Calculated properties

According to HSE06, ordered Ba0.75Sr0.25O [#221] has a mean atomic volume of 20.2 Å3/atom.
At the SevenNet-0+D3(BJ) (machine-learned potential) level, SrMgPO4F [C2/c] shows a mean atomic volume of 12.3 Å3/atom.
According to r2SCAN, Ga4Cu2Mg [#12] has a mean atomic volume of 15.8 Å3/atom.
According to HSE06, Ca2LaScCu2Se6 [P-1] (2 + 2 superlattice) has a mean atomic volume of 24.2 Å3/atom.
As measured, unstrained LiCrO2 (R-3m) has a volume of 8.76 Å³/atom (diffraction). At the rigid-ion Morse (force field) level, layered lithium chromium oxide (+1.6% [0001] uniaxial strain) (remark: not the ground state) shows a mean atomic volume of 8.9 Å3/atom.
According to LDA, CaNiSn3 [I4mm] has a mean atomic volume of 22.4 Å3/atom.
Measurements on C23H12F3NO6S4 (P-1) find a volume of 12.19 Å³/atom (300 K, diffraction). At the rVV10 level, C23H12F3NO6S4 [#2] shows a mean atomic volume of 11.1 Å3/atom.
At the PBEsol0 level, BaSrF2 [R-3m] shows a mean atomic volume of 27.5 Å3/atom.
At the PET-OMat-S+D3(BJ) (machine-learned potential) level, ordered GaSe0.5S0.5 [#8] (-3% [100] uniaxial strain) (remark: doubtful: it relaxed to a cell whose proportions differ from the given one's by over 8%) shows a mean atomic volume of 23.3 Å3/atom.
At the r2SCAN+rVV10 level, SnFe4Se3S2 [#11] shows a mean atomic volume of 21.5 Å3/atom.
According to HSE06, Sn2AuCu2 [#156] (3 GPa) has a mean atomic volume of 18.2 Å3/atom.
When Ti4O7 (P-1) is measured, the volume is 10.56 Å³/atom (diffraction). At the B3LYP level, Magnéli phase tetratitanium heptoxide shows a mean atomic volume of 10.9 Å3/atom.
According to PBEsol, Pd3PtNb2 [#25] ((100) in-plane biaxial strain of +0.75%) has a mean atomic volume of 15.4 Å3/atom.
According to PBEsol, SrAlB2O6 [R-3] (at 2 GPa) has a mean atomic volume of 10.6 Å3/atom.
According to r2SCAN, Sn2Ti5P2 [#64] has a mean atomic volume of 17.1 Å3/atom.
According to PET-OMat-S (machine-learned potential), Mo5Ti3 [#229] has a mean atomic volume of 15.7 Å3/atom.
In experiments on CuGaO2 (Pna21), the volume is 11.90 Å³/atom (293 K, diffraction). At the PBEsol level, wurtzite-derived β-copper gallium oxide shows a mean atomic volume of 11.7 Å3/atom.
According to r2SCAN+rVV10, ThAlCsTe4 [#11] has a mean atomic volume of 37.7 Å3/atom.
At the PBEsol level, Sc2TaFe2 [Cmmm] shows a mean atomic volume of 16.7 Å3/atom.
At the r2SCAN level, Ni4Cu20Be22PbSn [P4mm] shows a mean atomic volume of 10.4 Å3/atom.
According to r2SCAN, Ga2V2Y [#139] has a mean atomic volume of 17.5 Å3/atom.
According to MACE-MPA-0+D3(BJ) (machine-learned potential), Mg2Pb2S3Se [#160] has a mean atomic volume of 22.2 Å3/atom.
According to r2SCAN, VNa2CsO4 [#121] has a mean atomic volume of 16.7 Å3/atom.
According to r2SCAN, Ga2SiTe [I-42d] has a mean atomic volume of 25.8 Å3/atom.